compound, symmetry, case, functional, remark, result, experiment
orthorhombic CdHg4O5, #44, -, HSE06+D3, -, magnetic moment 0.00 μB/atom, -
cubic TeZn, -, "-3.6% biaxial strain parallel to (001), zero out-of-plane strain", LDA, -, electron effective mass 0.09 m_e, "unstrained TeZn (cubic, F-43m): electron mass = 0.122 m_e"
cubic ClNaO3, #198, -, HSE06, -, calculated least direct gap 7.52 eV, -
monoclinic MgNiS4, #14, -, r2SCAN, -, largest atomic moment 1.35 μB; magnetisation 0.00 T; lead of parallel spins over the best other order -77 meV per magnetic atom, -
tetragonal AlHTi2Zr, #123, -, r2SCAN, -, density 4.82 g/cm³; cohesive energy 4.59 eV/atom; states at Fermi level 0.676 per eV per atom, -
rhombohedral AgAuSn, #160, -, r2SCAN+SOC, -, density of states within about 0.2 eV of the Fermi level 0.311 states/eV per atom; mean Fermi velocity 9.181 10⁵ m/s, -
Suzuki phase CdCl8Na6, -, -, r2SCAN, -, density 2.52 g/cm³; energy above competing phases -6 meV/atom; cohesive energy 3.15 eV/atom, -
hexagonal Ag2InSb, #187, -, PBEsol, -, volume 22.4 Å³/atom, -
GeO2, I-42d, -, r2SCAN, -, volume 16.0 Å³/atom, GeO2 (P42/mnm): volume = 9.26 Å³/atom (diffraction)
monoclinic F6Fe2Na, #5, -, r2SCAN+U, -, largest atomic moment 4.07 μB; magnetisation 0.11 T; lead of parallel spins over the best other order -53.1 meV per magnetic atom, -
RuO2, P42/mnm, on the lattice of RhO2, PBE+SOC, -, calculated band gap 0.00 eV, "unstrained RuO2 (P42/mnm): band gap = 0 eV (a metal, no gap)"
tetragonal AgNiRh2, #139, -, PBEsol, -, elastic constant C12 197.5 GPa; elastic constant C13 172.8 GPa; elastic constant C33 261.0 GPa; elastic constant C44 103.1 GPa; largest spin moment on one atom 0.540 μB; Drude plasma energy (mean over directions) 5.930 eV, -
monoclinic Br8Ga2Pb, #12, -, r2SCAN, -, "hole mass in the heaviest direction 7.09 mₑ; holes' distance to the next band at their edge 0.17 eV; electrons' least distance to the next band, among the states near their edge 0.36 eV; holes' least distance to the next band, among the states near their edge 0.04 eV; mean mass of the heavier carrier in r2SCAN 3.77 mₑ; ratio of the heavier carrier's mean mass to the lighter one's in r2SCAN 4.41", -
rhombohedral MnN5Ti4, #166, -, r2SCAN, -, density 5.44 g/cm³; cohesive energy 6.24 eV/atom; states at Fermi level 0.35 per eV per atom, -
hexagonal Ge2Ni9Ti8, #187, -, r2SCAN, -, magnetic moment 0.00 μB/atom, -
orthorhombic GaInO3, #33, -, HSE06, -, magnetic moment 0.00 μB/atom, -
tetragonal F4NaSc, #88, -, r2SCAN, -, volume 11.8 Å³/atom, "F4NaSc (P31): volume = 12.50 Å³/atom (293 K, diffraction)"
Na2CdGe, F-43m, -, LDA, -, formation energy -0.16 eV/atom, -
B2 AgCd, -, in the MgAg lattice, PBE, -, bulk modulus 94 GPa, -
NaBeF3, Cc, -, r2SCAN+rVV10, -, magnetic moment 0.00 μB/atom, -
cubic P4Pa3, #220, -, r2SCAN, -, formation energy -1.36 eV/atom, -
Bi2O3, P-3m1, -, r2SCAN, -, density 10.10 g/cm³; energy above competing phases 103 meV/atom; cohesive energy 3.80 eV/atom, "Bi2O3 (P21/c): cohesive energy = 3.61 eV per atom (heats of formation); Bi2O3 (α (bismite), P21/c): density = 9.371 g/cm³ (298 K, X-ray density)"
monoclinic O8Sn7Zn, #8, uniaxially strained by -2% along [100], rev-vdW-DF2, -, longest distance from Sn to its first shell of neighbours 2.408 Å; mean transverse strain 0.456 %, -
tetragonal BLiO4Pb, #82, in the LiBGeO4 lattice, r2SCAN, -, static dielectric constant 11.0, -
trigonal GeSiSn, #156, "indium substituting for germanium (next to 1 Ge and 3 Sn), 1/8 substitution", r2SCAN, -, lattice constant a 4.172 Å; lattice constant c 10.41 Å; mean distance from the doped site to its 4 nearest neighbours 2.690 Å; change in volume per atom 1.562 %, -
antifluorite Li2Se, -, -, "a calculation of effective masses (r2SCAN on HSE06's structure, without spin-orbit coupling)", -, "hole mass in the lightest direction 1.01 mₑ; hole mass in the heaviest direction 1.01 mₑ; holes' distance to the next band at their edge 0.00 eV; electrons' least distance to the next band, among the states near their edge 3.28 eV; holes' least distance to the next band, among the states near their edge 0.00 eV", -
tetragonal CsO6OsTe, #91, -, HSE06+D3, -, largest atomic moment 1.23 μB; magnetisation 0.00 T, -
NbMoO2F4, P-1, -, r2SCAN+U, -, calculated least direct gap 2.47 eV, -
trigonal GaIn3P4, #156, uniaxially strained by +1% along [1-100], HSE06@PBE, -, calculated band gap 1.04 eV, "In0.75Ga0.25P (P63mc): band gap = 1.6 eV (nanostructure, 10 K, photoluminescence assigned to band-to-band emission)"
hexagonal CSiW2, #187, -, PET-MAD-S 1.6 (machine-learned potential), without LO-TO splitting, highest zone-center phonon 620 cm-1, -
D022 Al3Nb, #139, -, vdW-DF-cx, -, volume 15.9 Å³/atom, -
triclinic Hg2NiO6W, #1, -, r2SCAN, -, formation energy -1.22 eV/atom, -